* hexagonal RbMn$_3$Sb$_5$ (P6/mmm): r²SCAN+rVV10 magnetization M 0.00 μB/atom
* rhombohedral K$_2$MnNb$_6$Cl$_{18}$ (R$\bar{3}$): r²SCAN+U calculated direct gap E$_g$^dir 1.17 eV
* orthorhombic BaSrGeO$_4$ (P2$_1$2$_1$2$_1$), at 300 K: r2SCAN size of cubic forces relative to harmonic forces in per cent for classical thermal motion 17, percentage contribution of four-phonon processes to the scattering of heat-carrying phonons 18, tunnelling contribution as a percentage of thermal conductivity 37
* tetragonal Sr$_2$Mg$_4$SnGe$_3$ (P$\bar{4}$m2): r2SCAN Sr 4d partial density of states at the Fermi level per eV per Sr atom 0.10, Sn 5s partial density of states at the Fermi level per eV per Sn atom 0.028, Sn 5p partial density of states at the Fermi level per eV per Sn atom 0.34, Ge 4s partial density of states at the Fermi level per eV per Ge atom 0.017, Ge 4p partial density of states at the Fermi level per eV per Ge atom 0.35
* quadruple perovskite BiMn$_7$O$_{12}$ (Cm), (1 1 $\bar{1}$)-oriented surface, terminated by 2 O over O and 3 Mn: r2SCAN workfunction 5.00 eV
* EuY2Te4 (P2/m): r²SCAN+rVV10 unsigned on-site spin magnetic moment (Eu, w/ SOC) 6.81 μ_B, spin contribution to the total magnetic moment with SOC 6.95 μB per formula unit
* HfSi2 on Si(001): r2SCAN interfacial energy γ 1.11 J m-2
* tetragonal Rh$_5$Ir$_4$Pt (P4/mmm): r2SCAN R at λ = 450 nm 77 %, R at λ = 550 nm 79 %, R at λ = 633 nm 79 %, R at λ = 650 nm 79 %
* amorphous Zr–Hf–La–O–N (29 at.% Zr, 3.5 at.% Hf, 2.1 at.% La, 60.2 at.% O and 5.2 at.% N): r²SCAN+rVV10 (remark: a learned potential made the glass) mean Born effective charge of hafnium 5.12 e, mean Born effective charge of lanthanum 4.37 e, mean Born effective charge of nitrogen -3.24 e, mean Born effective charge of oxygen -2.62 e, mean Born effective charge of zirconium 5.09 e
* tetragonal TiMoAl$_2$ (P4/mmm): r2SCAN Ti 3d partial density of states at the Fermi level per eV per Ti atom 0.67, Mo 4d partial density of states at the Fermi level per eV per Mo atom 0.95, Al 3p partial density of states at the Fermi level per eV per Al atom 0.17
* triclinic WO3 (P-1): r2SCAN volume per atom 13.4 Å³/atom [measured: volume 13.19 Å³/atom (diffraction)]
* tetragonal Ni$_6$GeTe$_2$ (I4mm): r2SCAN spin contribution to the total magnetic moment with SOC 0.59 μB per formula unit
* FePd13 (C2/m): r2SCAN product of resistivity and electron mean free path along the least favourable axis 17.8 ×10⁻¹⁶ Ω m², spin polarization of the current 47 %
* orthorhombic W$_2$NiB$_2$ (Immm): PBEsol+SOC unscreened plasma energy ħω_pl 2.4 eV, root-mean-square Fermi velocity 0.29 ×10⁶ m/s, N_↑(E$_F$) + N_↓(E$_F$) 0.25 per eV per atom, Eliashberg coupling constant λ 0.22, λ$_{tr}$ 0.23, energy below which phonons contribute 50% of the transport coupling constant λ$_{tr}$ 21 meV
* amorphous Sb53Ge14Se33: r²SCAN with HSE06's shift (remark: a learned potential made the glass) refractive index at 1550 nm 4.739
* tetragonal tungsten tetrabromide oxide (I4), Br-on-O antisite: r²SCAN+rVV10 with HSE06 band edges unpaired-spin count for q = +1 0.00, unpaired-spin count for q = 0 1
* orthorhombic Sn$_4$Sb$_3$Se (Cmmm): r²SCAN+rVV10 bandwidth of hyperbolic dispersion 0.00 eV, interband ε$_2$ averaged over 800–2500 nm 58
* C9H9NO2 (P-1): r²SCAN+rVV10 enthalpy of formation -0.25 eV per atom
* tetragonal CsSrH$_2$F (P4/mmm): r2SCAN average atomic basin volume of cesium from Bader analysis 39.3 Å³, average atomic basin volume of strontium from Bader analysis 19.1 Å³, average atomic basin volume of hydrogen from Bader analysis 17.4 Å³, average atomic basin volume of fluorine from Bader analysis 18.8 Å³
* Ag2ZnSiSe4 (I-4), Si on Zn's site, in the growth that favours it most: r²SCAN with HSE06 band edges defect formation energy at mid-gap 1.53 eV
* amorphous GeSbTe (atomic ratio Ge:Sb:Te = 49:19:32): r²SCAN+rVV10 (remark: a learned potential made the glass) phonon heat capacity C$_v$(500 K) in the harmonic approximation 0.247 kJ/(kg K), phonon heat capacity C$_v$(600 K) in the harmonic approximation 0.248 kJ/(kg K)
* monoclinic GaZrO$_4$ (C2/m): r2SCAN highest magnetic moment on any atom 0.56 μ_B, saturation magnetization 0.00 T, energy by which FM order is favored over the best competing order -10 meV per magnetic atom
* tetragonal ScZrZn (I4mm): r2SCAN volume per atom 20.3 Å³/atom
* monoclinic InGeBi (Cm): PET-OMat-S (machine-learned potential) Hill-averaged shear modulus G$_H$ 10.28 GPa, VRH-averaged elastic modulus E 28.11 GPa, Poisson's ratio (Hill) 0.367, aggregate compressional wave velocity V$_P$ 2.490 km s⁻¹, aggregate shear-wave velocity V$_S$ 1.140 km s⁻¹, elastic-constant Debye temperature T$_D$ 126.3 K
* BiScO3/K0.5Na0.5SbO3 on KTaO3(001): a dielectric-dependent hybrid+SOC (remark: this method failed a lab check: barrier for electrons) conduction band discontinuity ΔE$_c$ (positive if higher in K$_{0.5}$Na$_{0.5}$SbO$_3$) -2.64 eV
* M'-lutetium orthotantalate (P2/c): r2SCAN bulk modulus B$_0$ 134 GPa
* cubic TcAl (Pm$\bar{3}$m), no spin: r2SCAN density 7.45 g/cc, cohesive energy per atom 5.20 eV per atom, density of states at the Fermi energy 1.124 per eV per atom
* monoclinic Sr$_2$SnVO$_6$ (P2$_1$/c): r²SCAN+U enthalpy of formation -2.73 eV per atom
* orthorhombic Hf$_5$C$_4$N (Immm), dilute Sn dopant: r2SCAN (remark: it replaces Hf) solution energy at the solubility limit 3.78 eV, volume change ΔV 1.9 Å³ per solute atom
* TaW4Nb (Cmm2): HSE06 electronic DOS in a window of about ±0.2 eV centered on the Fermi energy 0.439 states/eV per atom
* orthorhombic YCu$_3$Al$_2$ (Cmcm), neutral Cu-on-Al antisite, 24-atom cell, from the pure elements: PET-OMat-S (machine-learned potential) defect formation energy 0.60 eV
* monoclinic GeAsTe$_3$ (P2$_1$/m): r²SCAN+rVV10 elastic stiffness C44 17.1 GPa, elastic stiffness C55 15.1 GPa, elastic stiffness C66 10.0 GPa, elastic stiffness C15 -0.7 GPa, elastic stiffness C25 -3.3 GPa, elastic stiffness C35 8.6 GPa